Q: What does r2SCAN, of the electrons alone, at long wavelengths give for orthorhombic Ba<sub>3</sub>PtTe<sub>2</sub> [No. 71]?
A: The Δn is 0.065 and the refractive index is 2.533.

Task: estimate the HSE06@PBE result for InAlO3 [R32].
Answer: calculated largest energy gap near the Fermi level 4.370 eV and calculated HOMO-LUMO gap 4.370 eV

Q: What does vdW-DF2 give for tetragonal TlScSe<sub>2</sub> [No. 140] (remark: without LO-TO splitting)?
A: The maximum zone-center phonon frequency (no LO-TO splitting) is 309 cm⁻¹.

Task: estimate the r²SCAN result for NiAs-type IrSn.
Answer: volume per atom 19.4 Å³ per atom
As measured, IrSn (P63/mmc) has a volume of 19.05 Å³/atom (diffraction).

Task: estimate the HSE result for alpha-NaFeO2-type SrHfN<sub>2</sub>.
Answer: calculated band gap 1.19 eV

Q: What does r²SCAN give for monoclinic Ba<sub>3</sub>ZnS<sub>4</sub> [No. 11]?
A: The ρ is 4.41 g/cm3, the signed distance to the hull of all other phases (positive above) is 32 meV/atom and the E<sub>coh</sub> is 4.47 eV/atom.

Task: estimate the HSE06@PBE result for a 2D sheet of bismuth sulfide (bilayer, parallel stacking, S above subsurface S).
Answer: calculated E<sub>g</sub>^dir 1.423 eV

Task: estimate the r²SCAN result for trigonal NaCa<sub>2</sub>N [No. 164].
Answer: E<sub>f</sub> -0.67 eV/atom

Task: estimate the r²SCAN result for tetragonal SrPdN [No. 123].
Answer: E<sub>f</sub> -0.56 eV/atom

Task: estimate the a thermal average over PBEsol's bands (fitted to HSE06's, with spin-orbit coupling) result for hexagonal NaScS<sub>2</sub> [No. 194] (carriers: holes).
Answer: hole transport effective mass m*<sub>σ</sub> from HSE06 bands 0.744 m₀

Task: estimate the r2SCAN+rVV10 result for Ca7N [C2/m].
Answer: E<sub>f</sub> -0.31 eV/atom

Task: estimate the GGA-PBE result for hexagonal cobalt(II) telluride [No. 194].
Answer: softest optical mode frequency at q = 0 (negative if unstable) 115.0 cm⁻¹